Computed values

We ran HSE on uranyl iodate (P2_1/c, #14) and found that its electronic permittivity is 3.81, its refractive index is 1.95, its birefringence is 0.242, its reflectance below the gap is 0.104 and its electronic polarisability is 20.7 Å³ per formula unit.

When Nb(Hf) (next to 2 S, 2 Se and 2 Te) in ordered HfSSe0.5Te0.5 (Pm, #6) (substituted fraction x = 1/8) is calculated with HSE03 (remark: doubtful: the moment doesn't fit the electron count, so bands are partly filled on this k-mesh), the calculated gap between filled and empty levels is 0.000 eV, the net spin moment of the cell is 0.894 μB and the largest spin moment on one atom is 0.666 μB.

When the C(N)-F(i) complex in wurtzite gallium nitride is calculated with HSE (remark: C_N–F_i can rearrange into a lower defect; shallow levels aren't counted), the lowest stable charge is -2 e.

When TlPbCoCl5 (thallium lead cobalt chloride) (C2/c, #15) is calculated with r²SCAN+U+rVV10 shifted to the HSE06 gap, the onset of direct absorption at 1 per μm is 4.16 eV, the calculated onset above band gap is 0.04 eV, the onset of direct absorption at 10 per μm is 4.27 eV, the direct absorption at 589 nm is 0.00 per μm and the efficiency of an ideal solar cell 0.5 μm thick by direct absorption is 0.0 %.

We ran HSE on Mn3VTe8 (R-3m) and found that its calculated band gap is 0.00 eV.

When CdLiSbF6 (P312, #149) is calculated with r²SCAN, the electron effective mass is 0.78 m_e.

When ordered Ba0.5Ca0.5ZnSn (Imm2, #44) is calculated with optPBE-vdW, the density of states within about 0.4 eV of the Fermi level is 0.318 states/eV per atom.

We ran r²SCAN on Tb5Mg24 (I-43m) and found that its density is 3.21 g/cm³, its energy above competing phases is 13 meV/atom and its states at Fermi level is 0.61 per eV per atom.

We ran r²SCAN on monocalcium aluminate (P2_1, #4) and found that its elastic constant (C46) is 3.6 GPa.

When silver orthovanadate (I-42m, #121) is calculated with r²SCAN, the volume is 15.2 Å³/atom. As measured, Ag3VO4 (C2/c) has a volume of 14.58 Å³/atom (100 K, diffraction).

We ran r²SCAN on magnesium germanium nitride (R-3m, #166) (+1% axial strain along [1-100] at fixed cross-section) and found that its energy relative to the unstrained cell is 1.386 meV/atom and its uniaxial stress, positive in tension is 4.658 GPa.

When Pb2HfSnO6 (lead hafnium tin oxide) (R3, #146) is calculated with GGA-PBEsol, the static dielectric constant is 13.9.

When ZnCr5Se8 (F-43m) is calculated with r²SCAN, the mean phonon frequency (Zn) is 139 cm-1, the mean phonon frequency (Cr) is 208 cm-1 and the mean phonon frequency (Se) is 152 cm-1.

We ran r²SCAN on Ta3NbV2C6 (P3m1) and found that its density is 10.72 g/cm³, its mean distance to the nearest neighbour is 2.170 Å, its lattice constant a is 3.101 Å, its lattice constant c is 15.05 Å and its mean distance from the V site to its 6 nearest neighbours is 2.138 Å.

When Pd5CuIn4 intermetallic (P4/mmm, #123) is calculated with HSE, the density of states within about 0.2 eV of the Fermi level is 0.286 states/eV per atom.

When Ba3O2Cl2 (C2/m, #12) is calculated with r²SCAN+rVV10, the hole mass (along b) is 1.6 m_e and the hole mass (along a) is 45 m_e.

When LaY3S6 (P21/m) is calculated with r²SCAN, the volume is 24.1 Å³/atom.

We ran r²SCAN+rVV10 with HSE06 band edges on chalcopyrite-type CuPN2 (101) contacted by tetragonal Ni3P (100) (remark: this method failed a lab check: a barrier's change between two metals on one substrate) and found that its electron barrier is 2.05 eV and its hole barrier is 1.24 eV.

We ran HSE on molybdenum tribromide (P6_3/mcm, #193) and found that its electronic permittivity is 4.24, its refractive index is 2.06, its birefringence is 0.468, its reflectance below the gap is 0.120 and its electronic polarisability is 14.8 Å³ per formula unit.

When ScMgPd2 (P4/mmm) is calculated with r²SCAN, the plasma frequency is 6.27 eV, the rms Fermi velocity is 7.73 ×10⁵ m/s, the resistivity times mean free path is 10.0 ×10⁻¹⁶ Ω m², the lowest plasma frequency is 6.06 eV, the highest plasma frequency is 6.65 eV and the resistivity times mean free path along best axis is 8.49 ×10⁻¹⁶ Ω m².

We ran r²SCAN on KBe4P3 (potassium beryllium phosphide) (P4/mmm, #123) and found that its electronic permittivity by r2SCAN is 7.21.

We ran HSE on nickel oxide (P6_3/mmc, #194) and found that its volume is 9.1 Å³/atom. Experimentally, NiO (Fm-3m) has a volume of 9.11 Å³/atom (diffraction).

When La2MgSiSe6 (R-3, #148) is calculated with PBEsol+D3, the hole mass (harmonic mean over directions) is 0.402 m_e.

We ran r²SCAN on Mn2Sr2OSe2F2 (I4/mmm, #139) (evaluated at temperature T = 300 K) and found that its cubic forces at classical thermal displacements percent of harmonic is 20, its four phonon percent of heat carrying phonons scattering is 23 and its tunnelling percent of conductivity is 15.

When Al4CdP4Se (R3m, #160) is calculated with r²SCAN, the electron effective mass is 0.38 m_e.

When Hf substituting for Ca in CaAgGe2 (Pnma) (1 in 8) is calculated with HSE, the density of states within about 0.4 eV of the Fermi level is 0.197 states/eV per atom.

We ran HSE on Ge(Al) in alpha-alumina (R-3c, #167) (remark: some electrons of Ge_Al(-3) may be the host's own; shallow levels aren't counted) and found that its lowest stable charge is -3 e.

When TiNb intermetallic (Fd-3m, #227) is calculated with GGA-PBEsol, the lowest optical phonon at the zone centre (negative if imaginary) is 105.3 cm⁻¹.

We ran r²SCAN on AcSc(BO3)2 (R-3) and found that its electron effective mass is 2.90 m_e.

When C6H4ClN3O5 (P2_1/c, #14) is calculated with r²SCAN+rVV10, the formation energy is -0.15 eV/atom.

When ordered In0.4Ga0.4Al0.2As0.6Sb0.4 (Cm, #8) is calculated with r²SCAN, the volume is 27.4 Å³/atom.

When Ru(Rh) in Rh2Lu Laves phase (substituted fraction x = 1/16) is calculated with r²SCAN, the lattice constant a is 7.416 Å, the mean distance from the doped site to its 6 nearest neighbours is 2.601 Å and the change in volume per atom is 0.049 %.